Crystal	Symmetry	Case	Functional	Remark	Volume per atom [A^3/atom]	lab value
CaZrO3 (calcium zirconate)	I4/mcm	-	HSE06	-	13.2	CaZrO3 (Pm-3m): volume = 12.99 Å³/atom (diffraction)
Ni2AgCuIn2	P3m1	-	PBEsol	-	14.8	-
MoIr2Si2	P-3m1	-	r2SCAN	-	14.7	-
BaAu11In	C2/m	-	r2SCAN	-	20.1	-
Mn3WO6	Ia-3	-	r²SCAN+U	-	11.9	Mn3WO6 (R-3): volume = 11.96 Å³/atom (diffraction)
NbTiMoCo	P4mm	-	PBEsol	-	14.6	-
Sc5Ru4Hg	P4/mmm	-	r2SCAN	-	17.3	-
V3P5	Cm	-	r2SCAN	-	13.4	-
Mg4La2PtAg	Amm2	-	AM05	-	23.6	-
HfCo5	P6/mmm	-	r2SCAN	-	12.7	-
CdGaAsS	R3m	-	r²SCAN+rVV10	-	23.6	-
Mn2IrO4	Imma	Imma site ordering, fraction of unlike pairs = 62%	r2SCAN	not the ground state	11.5	-
La2CoPtC	P4/mmm	-	r²SCAN+rVV10	-	20.0	-
K2Zn2Se3	C2/c	-	r²SCAN+rVV10	-	26.3	-
YAgAl	Pnma	-	r2SCAN	-	21.4	-
Co5SiP2	P-3m1	-	r²SCAN+rVV10	-	11.2	-
SiTe2Se2	Pca2_1	-	r²SCAN+rVV10	-	30.0	-
BaAg3F12	R-3c	-	r2SCAN	-	14.5	-
Rb3Cu2Br2Cl5	I4/mmm	-	r²SCAN+rVV10	-	25.8	-
Ga2SiSe	Aem2	-	MACE-MPA-0 (machine-learned potential)	-	23.6	-
rock-salt indium arsenide	Fm-3m	-	PBEsol	-	22.6	InAs (F-43m): volume = 27.79 Å³/atom (diffraction)
Ba2GaTaO6	Fm-3m	-	r2SCAN	-	13.1	-
monoclinic Ba2BiTaO6	-	-3% [010] uniaxial strain	r2SCAN	-	15.6	-
TiSiTa2C4	P2/m	-	r2SCAN	-	10.2	-
LuGa2N3	Imm2	-	HSE06	-	13.0	-
KCr3Te3	P6_3/m	-	r2SCAN	-	27.5	-
In2AlBAs4	Amm2	pressure: 3 GPa	PET-OMAD-S (machine-learned potential)	-	21.9	-
RbLiCuSe2	I-4m2	-	PBEsol	-	22.2	-
Cu8Be15InGa8Te32	P-4	-	HSEsol	-	24.7	-
Mn3Co4	I4mm	-	PBEsol	-	10.8	-
Ca2ScAu4Ga3	P-4m2	-	r2SCAN	-	21.0	-
Ag2S3	R-3m	pressure: 2.5 GPa	r²SCAN+D4	-	17.2	-